MgIr2Si2 (space group I4/mmm) was studied in PBEsol, where its calculated band-gap energy equals 0.00 eV.
AlB2-type TiB2 (space group P6/mmm) was studied in PBEsol, where its second-order elastic constant C33 equals 473.2 GPa, its second-order elastic constant C44 equals 275.5 GPa, its free-carrier plasma energy in the c direction equals 3.384 eV, its directionally averaged resistivity–mean free path product equals 23.17 10⁻¹⁶ Ω m², its basal-plane ρλ equals 21.38 10⁻¹⁶ Ω m² and its product of resistivity and electron mean free path along the c direction equals 27.84 10⁻¹⁶ Ω m². In experiments on it, the C33 is 462 GPa (hexagonal) and the C44 is 250 GPa (hexagonal, single crystal, 298 K).
Within r²SCAN+rVV10, MgAl2As2Te2 (space group P-3m1) is found to have a net spin moment of 0.00 μ_B/atom.
Ni2RuGa3 (space group P-3m1) was studied in PBE (remark: doubtful: it includes the strain energy of another functional's geometry), where its energy relative to the composition-weighted average of RuGa and NiGa in their Pm-3m forms equals 13.71 meV per atom.
Within PET-OMAD-S (machine-learned potential), NaZnSb (space group P4/nmm) (-1% biaxial strain in the (001) plane) is found to have a cell volume per atom of 23.5 A^3/atom. Experimentally, unstrained NaZnSb (P4/nmm) has a volume of 24.61 Å³/atom (diffraction).
Within r²SCAN+rVV10, Cs2K2CdP2 (space group R-3m) is found to have a calculated band-gap energy of 1.04 eV.
Within PET-MAD-S 1.6 (machine-learned potential), Ti2CuAl (space group I4/mmm) is found to have a bulk modulus of 119 GPa.
Within GFN1-xTB (tight binding), Ti (space group P6/mmm) is found to have a cell volume per atom of 18.3 A^3/atom. In experiments on Ti (P63/mmc), the volume is 17.64 Å³/atom (diffraction).
LiTaW3B5 (space group P-1) was studied in PBE, where its E_form equals -0.42 eV/atom.
1T-Nb2CS2 was studied in r²SCAN+rVV10, for the best-conducting or the mean polarisation, where its lowest plasmon excitation energy (polarization-averaged or polarized along the best-conducting direction) equals 22.11 eV.
Within r²SCAN0, RbYCl4 (space group P-1) is found to have a net spin moment of 0.00 μ_B/atom.
TiNb2N3 (space group P-6m2) (in the TiW2N3 lattice) was studied in PBEsol, where its product of resistivity and electron mean free path along the c direction equals 90.90 10⁻¹⁶ Ω m².
Within PBE, Ba_Hf (q = 0) in BaHfSbBi (space group R3m) (28-atom simulation cell) is found to have an average nearest-neighbor outward relaxation at the defect site of 0.343 Å and a maximum host-atom displacement of 0.371 Å.
Within r²SCAN, ZnTa2S4 (space group Pnnm) is found to have a cell volume per atom of 17.4 A^3/atom.
Within r²SCAN+U, LiCo3Ge2O8 (space group C2/c) is found to have a density ρ of 5.44 g cm⁻³ and an E_hull (compound itself excluded from the hull) of 49 meV per atom.
antifluorite Na2S (space group Fm-3m) was studied in PBE, where its calculated band-gap energy equals 2.44 eV.
Cu3Ru4O12 (space group P-1) was studied in r²SCAN, where its density ρ equals 6.47 g cm⁻³, its E_hull (compound itself excluded from the hull) equals 85 meV per atom, its E_coh equals 4.67 eV/atom and its D(E_F) equals 0.09 per eV per atom.
Within PET-OMat-S (machine-learned potential), an atomically thin sheet of 2H-VTe2 (4 ML) (remark: doubtful: it includes the strain energy of another functional's geometry) is found to have a cleaving energy of -0.02 J/m^2.
Au2TiAl (space group Fm-3m) was studied in r²SCAN, where its density ρ equals 11.81 g cm⁻³, its E_hull (compound itself excluded from the hull) equals 38 meV per atom, its E_coh equals 4.24 eV/atom and its D(E_F) equals 0.45 per eV per atom.
Within PBEsol, fluorite-type PtSn2 (space group Fm-3m) is found to have a bulk resistivity at room temperature of 11.7 μΩ cm.
Within r²SCAN, Tl2Bi2TeSe3 (space group R3m) (remark: without LO-TO splitting) is found to have a top zone-centre optical mode of 157 1/cm.
Within r²SCAN, Na2MnF4 (space group P1) is found to have a calculated direct gap E_g^dir of 3.17 eV.
Sb2O3 (space group R32) was studied in r²SCAN, where its density ρ equals 4.32 g cm⁻³, its E_hull (compound itself excluded from the hull) equals 98 meV per atom and its E_coh equals 4.03 eV/atom. In the lab, Sb2O3 (phase not stated) shows a cohesive energy of 4.0547 eV per atom (0 K). In the lab, Sb2O3 (valentinite, Pccn) shows a density of 5.76 g/cm³.
Hf2ON2 (space group P-3m1) was studied in PBE, where its net spin moment equals 0.00 μ_B/atom.
LuAgO2 (space group P63/mmc) was studied in r²SCAN, where its density ρ equals 8.38 g cm⁻³, its E_hull (compound itself excluded from the hull) equals -4 meV per atom and its E_coh equals 5.69 eV/atom.
Tl2Mo6Te3S3 (space group P-6) was studied in r²SCAN, where its net spin moment equals 0.00 μ_B/atom.
Within r²SCAN, Rb2BeTiO4 (space group C2221) is found to have a density ρ of 3.97 g cm⁻³, an E_hull (compound itself excluded from the hull) of 40 meV per atom and an E_coh of 5.34 eV/atom.
Within r²SCAN, Fe5Pt3 (space group Cmmm) is found to have a density ρ of 13.23 g cm⁻³, an E_coh of 5.29 eV/atom and a D(E_F) of 0.53 per eV per atom.
RbAuI3 (space group C2/m) was studied in HSE06, where its calculated band-gap energy equals 0.87 eV. Measurements on it find a band gap of 1.11 eV (distorted double perovskite, monoclinic, powder absorption spectroscopy).
TiNb2Cd (space group Cmm2) was studied in r²SCAN+rVV10, where its density ρ equals 7.93 g cm⁻³, its E_coh equals 4.94 eV/atom and its D(E_F) equals 0.737 per eV per atom.
cubic spinel Zn2GeO4 (space group Fd-3m) was studied in PBE, where its bulk modulus equals 167 GPa. In experiments on Zn2GeO4 (R-3), the bulk modulus is 117.8 GPa (powder, 295 K, synchrotron X-ray diffraction in a diamond anvil cell).
Within PBEsol, ZrTiGe (space group R3m) is found to have a cell volume per atom of 19.6 A^3/atom.